HSE06 run on Ga2Mg3Rh (space group Immm), +1% axial strain in the [100] direction (remark: doubtful: it relaxed to a cell whose proportions differ from the given one's by over 8%) finished: volume = 18.1 Å³/atom
SevenNet-l3i5 (machine-learned potential) run on WSi2 (space group Fddd) (remark: doubtful: it relaxed to a cell whose proportions differ from the given one's by over 8%) finished: volume = 13.9 Å³/atom [observed: WSi2 (I4/mmm): volume 13.48 Å³/atom (diffraction)]
HSE06 run on Ca3La2 (space group R-3m), 4 GPa finished: volume = 35.8 Å³/atom
r²SCAN run on Ge3Li2Lu3 (space group Cmcm) finished: volume = 19.6 Å³/atom [observed: volume 18.21 Å³/atom (diffraction)]
GGA-PBEsol run on AlInN5Sc3 (space group R3m), 4 GPa finished: volume = 10.7 Å³/atom
optB86b-vdW run on GeSSnTe (space group Pm) finished: volume = 27.9 Å³/atom
GGA-PBEsol run on Au2Lu (space group P6/mmm), +2.4% axial strain in the [0001] direction finished: volume = 20.3 Å³/atom
HSE06+D3 run on Se2Si (space group P-3m1), -1% axial strain in the [11-20] direction finished: volume = 21.5 Å³/atom [observed: unstrained Se2Si (Ibam): volume 28.28 Å³/atom (diffraction)]
SevenNet-l3i5 (machine-learned potential) run on wurtz-stannite CdCu2Se4Si finished: volume = 23.1 Å³/atom
r²SCAN+rVV10 run on C8H12N2S2Zn2 (space group Cmc21) finished: volume = 9.4 Å³/atom [observed: volume 9.79 Å³/atom (293 K, diffraction)]
r²SCAN run on MgAl10O16 (space group Cm) finished: volume = 9.3 Å³/atom
r²SCAN run on LaGaO3 (space group Pm-3m) finished: volume = 11.7 Å³/atom [observed: LaGaO3 (Pnma): volume 11.78 Å³/atom (diffraction)]
GGA-PBEsol run on As4Ga4InP (space group R3m), -0.75% biaxial strain parallel to (0001) finished: volume = 22.9 Å³/atom
r²SCAN run on InRu5Ti4 (space group P4/mmm) finished: volume = 14.8 Å³/atom
GGA-PBEsol run on CoInSi (space group P21/m), +1% biaxial strain parallel to (010) finished: volume = 15.4 Å³/atom
r²SCAN run on AuBi2Sn (space group Pmmn) finished: volume = 29.2 Å³/atom
r²SCAN+U run on FeLiO4P (space group Cmcm) finished: volume = 10.1 Å³/atom [observed: FeLiO4P (Pnma): volume 10.40 Å³/atom (293 K, diffraction)]
r²SCAN run on Bi2Ca3Ge3O12 (space group Ia-3d) finished: volume = 13.7 Å³/atom
HSE06 run on Pb2Si3Sn3 (space group Amm2) finished: volume = 30.1 Å³/atom
r²SCAN run on EuY3V4O16 (space group C222) finished: volume = 13.4 Å³/atom
HISS run on Pt2ScSrZn (space group I-4m2) finished: volume = 21.4 Å³/atom
r²SCAN+rVV10 run on Ga2Mg3Se6 (space group R3) finished: volume = 26.0 Å³/atom
HSE06 run on Fe5Ni4Si3 (space group Imm2) finished: volume = 11.3 Å³/atom
GGA-PBEsol run on BaNPt (space group P42/mmc) finished: volume = 20.4 Å³/atom
r²SCAN run on Cr4MnS8Zn (space group F-43m) finished: volume = 18.1 Å³/atom
r²SCAN+rVV10 run on Cl4InKMg (space group P21/m) finished: volume = 28.9 Å³/atom
r²SCAN+U run on Sr3Mn2MoO9 (space group P-3m1) finished: volume = 12.2 Å³/atom
HSE06 run on InRh2Zn (space group Fm-3m) finished: volume = 14.9 Å³/atom
r²SCAN run on AgCaSr (space group P21/c) finished: volume = 35.4 Å³/atom
r²SCAN run on FeRuTaZn (space group F-43m) finished: volume = 14.0 Å³/atom
r²SCAN+rVV10 run on RbYbI3 (space group Pnma) finished: volume = 40.3 Å³/atom
r²SCAN run on As2Si2TaZr (space group P4mm) finished: volume = 17.1 Å³/atom